According to DFT (r2SCAN), hexagonal LaPd2 in P6/mmm has an E_above_hull of 85 meV atom⁻¹, a cohesive energy of 4.82 eV per atom, a Fermi-level density of states of 0.53 per eV per atom, an unenhanced Sommerfeld coefficient γ of 3.75 mJ/(mol K²) and a ρ_calc of 8.63 g/cm3.
According to r2SCAN+rVV10, rhombohedral La8Ge3SbTe4 in R-3m has an E_above_hull of 0.0 meV atom⁻¹, a cohesive energy of 5.24 eV per atom, a Fermi-level density of states of 0.20 per eV per atom, an unenhanced Sommerfeld coefficient γ of 7.5 mJ/(mol K²), a ρ_calc of 6.17 g/cm3 and an E_form (SOC) of -1.562 eV per atom.
According to DFT (r2SCAN), monoclinic Ba8Ga2Ge in C2/m has an E_above_hull of 38 meV atom⁻¹, a cohesive energy of 2.67 eV per atom, a Fermi-level density of states of 0.48 per eV per atom, an unenhanced Sommerfeld coefficient γ of 12.4 mJ/(mol K²) and a ρ_calc of 4.58 g/cm3.
According to DFT (r2SCAN), orthorhombic Rh3In2Ga in Cmmm has an E_above_hull of 27 meV atom⁻¹, a cohesive energy of 4.56 eV per atom, a Fermi-level density of states of 0.31 per eV per atom, an unenhanced Sommerfeld coefficient γ of 4.44 mJ/(mol K²) and a ρ_calc of 10.85 g/cm3.
At the DFT (r2SCAN) level, monoclinic La2Rh6Sb in C2/m shows an E_above_hull of 37 meV atom⁻¹, a cohesive energy of 5.39 eV per atom, a Fermi-level density of states of 0.91 per eV per atom, an unenhanced Sommerfeld coefficient γ of 19.26 mJ/(mol K²), a ρ_calc of 9.91 g/cm3 and an E_form (SOC) of -0.603 eV per atom.
At the r2SCAN+rVV10 level, monoclinic SrAg3Bi2 in C2/m shows an E_above_hull of 74 meV atom⁻¹, a cohesive energy of 3.05 eV per atom, a Fermi-level density of states of 0.26 per eV per atom, an unenhanced Sommerfeld coefficient γ of 3.72 mJ/(mol K²), a ρ_calc of 9.14 g/cm3 and an E_form (SOC) of -0.272 eV per atom.
At the DFT (r2SCAN) level, tetragonal Ta2NbRh in P4/mmm shows an E_above_hull of 67 meV atom⁻¹, a cohesive energy of 7.23 eV per atom, a Fermi-level density of states of 0.82 per eV per atom, an unenhanced Sommerfeld coefficient γ of 7.72 mJ/(mol K²), a ρ_calc of 13.71 g/cm3 and an E_form (SOC) of -0.288 eV per atom.
According to DFT (r2SCAN), Ti2PS in R3m has an E_above_hull of 120 meV atom⁻¹, a cohesive energy of 5.29 eV per atom, a Fermi-level density of states of 0.73 per eV per atom, an unenhanced Sommerfeld coefficient γ of 6.84 mJ/(mol K²) and a ρ_calc of 4.27 g/cm3.
At the DFT (r2SCAN) level, tetragonal La2Ag4Al3Sn in P-4m2 shows an E_above_hull of 83 meV atom⁻¹, a cohesive energy of 3.72 eV per atom, a Fermi-level density of states of 0.53 per eV per atom, an unenhanced Sommerfeld coefficient γ of 12.4 mJ/(mol K²), a ρ_calc of 6.82 g/cm3 and an E_form (SOC) of -0.389 eV per atom.
According to DFT (r2SCAN), monoclinic Y2Zr2N3 in C2/m has an E_above_hull of 42 meV atom⁻¹, a cohesive energy of 6.53 eV per atom, a Fermi-level density of states of 0.33 per eV per atom, an unenhanced Sommerfeld coefficient γ of 5.53 mJ/(mol K²) and a ρ_calc of 6.16 g/cm3.
At the DFT (r2SCAN) level, hexagonal LaIr2Ga9 in P6/mmm shows an E_above_hull of 100 meV atom⁻¹, a cohesive energy of 4.07 eV per atom, a Fermi-level density of states of 0.23 per eV per atom, an unenhanced Sommerfeld coefficient γ of 6.5 mJ/(mol K²), a ρ_calc of 8.63 g/cm3 and an E_form (SOC) of -0.419 eV per atom.
According to DFT (r2SCAN), Fe2NiPd in P4/mmm has an E_above_hull of 29 meV atom⁻¹, a cohesive energy of 4.61 eV per atom, a Fermi-level density of states of 0.61 per eV per atom, an unenhanced Sommerfeld coefficient γ of 5.76 mJ/(mol K²) and a ρ_calc of 9.22 g/cm3.
At the DFT (r2SCAN) level, tetragonal LaPd2SnP in P4/nmm shows an E_above_hull of 60 meV atom⁻¹, a cohesive energy of 4.76 eV per atom, a Fermi-level density of states of 0.38 per eV per atom, an unenhanced Sommerfeld coefficient γ of 4.50 mJ/(mol K²), a ρ_calc of 8.32 g/cm3 and an E_form (SOC) of -1.004 eV per atom.
At the DFT (r2SCAN) level, tetragonal FePd9Au2 in P4/mmm shows an E_above_hull of 9 meV atom⁻¹, a cohesive energy of 4.14 eV per atom, a Fermi-level density of states of 0.89 per eV per atom, an unenhanced Sommerfeld coefficient γ of 25.3 mJ/(mol K²), a ρ_calc of 12.85 g/cm3 and an E_form (SOC) of -0.106 eV per atom.
According to DFT (r2SCAN), monoclinic Pd7Ag3 in C2/m has an E_above_hull of 13 meV atom⁻¹, a cohesive energy of 3.76 eV per atom, a Fermi-level density of states of 0.91 per eV per atom, an unenhanced Sommerfeld coefficient γ of 21.6 mJ/(mol K²) and a ρ_calc of 11.41 g/cm3.
According to DFT (r2SCAN), orthorhombic Eu2Pb in Pnma has an E_above_hull of 0.0 meV atom⁻¹, a cohesive energy of 3.08 eV per atom, a Fermi-level density of states of 0.12 per eV per atom, an unenhanced Sommerfeld coefficient γ of 0.84 mJ/(mol K²), a ρ_calc of 8.29 g/cm3 and an E_form (SOC) of -0.703 eV per atom.
At the DFT (r2SCAN) level, MgCu2 in P63/mmc shows an E_above_hull of 0.0 meV atom⁻¹, a cohesive energy of 3.29 eV per atom, a Fermi-level density of states of 0.34 per eV per atom, an unenhanced Sommerfeld coefficient γ of 2.43 mJ/(mol K²) and a ρ_calc of 5.97 g/cm3. Experimentally, MgCu2 (Fd-3m) has a density of 5.76 g/cm³ (single crystal, 298 K). Experimentally, MgCu2 (Fd-3m) has a Sommerfeld coefficient of 3.12 mJ/(mol K²) (from the heat capacity).
At the DFT (r2SCAN) level, hexagonal SrCaCu4Al2 in P-6m2 shows an E_above_hull of 1 meV atom⁻¹, a cohesive energy of 3.60 eV per atom, a Fermi-level density of states of 0.40 per eV per atom, an unenhanced Sommerfeld coefficient γ of 7.60 mJ/(mol K²) and a ρ_calc of 4.48 g/cm3.
At the DFT (r2SCAN) level, tetragonal CaRh2GaSi in I4mm shows an E_above_hull of 0.0 meV atom⁻¹, a cohesive energy of 5.02 eV per atom, a Fermi-level density of states of 0.38 per eV per atom, an unenhanced Sommerfeld coefficient γ of 4.45 mJ/(mol K²) and a ρ_calc of 6.57 g/cm3.
At the DFT (r2SCAN) level, V6W5Cr in Immm shows an E_above_hull of 28 meV atom⁻¹, a cohesive energy of 5.99 eV per atom, a Fermi-level density of states of 0.76 per eV per atom, an unenhanced Sommerfeld coefficient γ of 21.6 mJ/(mol K²), a ρ_calc of 12.46 g/cm3 and an E_form (SOC) of -0.034 eV per atom.
At the r2SCAN+rVV10 level, orthorhombic Ca4Ru in Ibam shows an E_above_hull of 100 meV atom⁻¹, a cohesive energy of 3.01 eV per atom, a Fermi-level density of states of 0.79 per eV per atom, an unenhanced Sommerfeld coefficient γ of 9.30 mJ/(mol K²) and a ρ_calc of 2.59 g/cm3.
At the DFT (r2SCAN) level, monoclinic FeTeSe in P2/m shows an E_above_hull of 119 meV atom⁻¹, a cohesive energy of 3.31 eV per atom, a Fermi-level density of states of 0.51 per eV per atom, an unenhanced Sommerfeld coefficient γ of 3.63 mJ/(mol K²), a ρ_calc of 6.31 g/cm3 and an E_form (SOC) of -0.155 eV per atom.
At the DFT (r2SCAN) level, cubic Fe3Ga in Pm-3n shows an E_above_hull of 72 meV atom⁻¹, a cohesive energy of 4.26 eV per atom, a Fermi-level density of states of 0.54 per eV per atom, an unenhanced Sommerfeld coefficient γ of 5.12 mJ/(mol K²) and a ρ_calc of 7.99 g/cm3.
At the DFT (r2SCAN) level, tetragonal LaMg9Zn2 in I41/amd shows an E_above_hull of 15 meV atom⁻¹, a cohesive energy of 1.97 eV per atom, a Fermi-level density of states of 0.39 per eV per atom, an unenhanced Sommerfeld coefficient γ of 11.0 mJ/(mol K²) and a ρ_calc of 3.02 g/cm3.